crystal; space group; experimental value; theory; remark; result
Ti2VMoS8; Pmm2; -; PBEsol+DMFT; -; electronic heat capacity coefficient 7.37 mJ/(mol K²)
Ti2Rh2CoCuAl2; P-4m2; -; PBEsol+DMFT; -; electronic heat capacity coefficient 28.912 mJ/(mol K²)
Sb4Se3; R-3m; -; r2SCAN+rVV10; -; "energy above hull (E_hull) 22 meV atom⁻¹; cohesive energy of the solid 2.94 eV per atom; N(EF) 0.07 per eV per atom; bare linear specific-heat coefficient γb 1.12 mJ/(mol K²); crystallographic density Dx 6.04 g cm⁻³; formation energy E_f calculated with spin–orbit coupling (SOC) -0.178 eV per atom"
MgInGa; Amm2; -; r2SCAN meta-GGA; -; "energy above hull (E_hull) 90 meV atom⁻¹; cohesive energy of the solid 2.37 eV per atom; N(EF) 0.37 per eV per atom; bare linear specific-heat coefficient γb 2.64 mJ/(mol K²); crystallographic density Dx 5.50 g cm⁻³"
tetragonal Au4 Ba2 Mg1 Si3; P-4m2, #115; -; r2SCAN meta-GGA; -; "energy above hull (E_hull) 67 meV atom⁻¹; cohesive energy of the solid 3.89 eV per atom; N(EF) 0.35 per eV per atom; bare linear specific-heat coefficient γb 8.2 mJ/(mol K²); crystallographic density Dx 8.88 g cm⁻³; formation energy E_f calculated with spin–orbit coupling (SOC) -0.559 eV per atom"
monoclinic F8 In1 Pu2; Cm, #8; -; r2SCAN+U; -; "energy above hull (E_hull) 131 meV atom⁻¹; N(EF) 0.77 per eV per atom; bare linear specific-heat coefficient γb 19.9 mJ/(mol K²); crystallographic density Dx 7.23 g cm⁻³; density of states at the Fermi level with spin-orbit coupling 0.77 per eV per atom"
hexagonal Ba3 Ga5; P6_3/mmc, #194; -; r2SCAN meta-GGA; -; "energy above hull (E_hull) 40 meV atom⁻¹; cohesive energy of the solid 3.05 eV per atom; N(EF) 0.37 per eV per atom; bare linear specific-heat coefficient γb 7.04 mJ/(mol K²); crystallographic density Dx 5.70 g cm⁻³"
TiSeS; P63mc; -; r2SCAN+rVV10; -; "energy above hull (E_hull) 8 meV atom⁻¹; cohesive energy of the solid 4.97 eV per atom; N(EF) 0.13 per eV per atom; bare linear specific-heat coefficient γb 0.90 mJ/(mol K²); crystallographic density Dx 4.16 g cm⁻³"
orthorhombic Au1 Cu3 Sr2; Fmmm, #69; -; r2SCAN meta-GGA; -; "energy above hull (E_hull) 55 meV atom⁻¹; cohesive energy of the solid 3.38 eV per atom; N(EF) 0.33 per eV per atom; bare linear specific-heat coefficient γb 4.74 mJ/(mol K²); crystallographic density Dx 6.80 g cm⁻³; formation energy E_f calculated with spin–orbit coupling (SOC) -0.262 eV per atom"
a-Ge-Se-Sb (37 at.% Se and 18 at.% Sb, balance Ge); -; -; r2SCAN+rVV10; a learned potential made the glass; "phonon entropy at 300 K 4.87 k_B per atom; energy of zero-point motion 25.9 meV atom⁻¹"
monoclinic Co2 Rh1 Se12 Ta4; C2/m, #12; -; r2SCAN+rVV10; -; "energy above hull (E_hull) 9 meV atom⁻¹; cohesive energy of the solid 5.05 eV per atom; N(EF) 0.15 per eV per atom; bare linear specific-heat coefficient γb 6.6 mJ/(mol K²); crystallographic density Dx 7.81 g cm⁻³; formation energy E_f calculated with spin–orbit coupling (SOC) -0.755 eV per atom"
cubic double perovskite Sr2FeMoO6; -; "Sr2FeMoO6 (I4/mmm): Sommerfeld coefficient = 11.5 mJ/(mol K²) (roughly, from 0.45 to 3 K, from the heat capacity, on a polycrystal); Sr2FeMoO6 (double perovskite, P4/mmm): density = 5714 kg/m³"; r2SCAN meta-GGA; -; "energy above hull (E_hull) 0.0 meV atom⁻¹; cohesive energy of the solid 5.68 eV per atom; N(EF) 0.16 per eV per atom; bare linear specific-heat coefficient γb 3.8 mJ/(mol K²); crystallographic density Dx 5.72 g cm⁻³"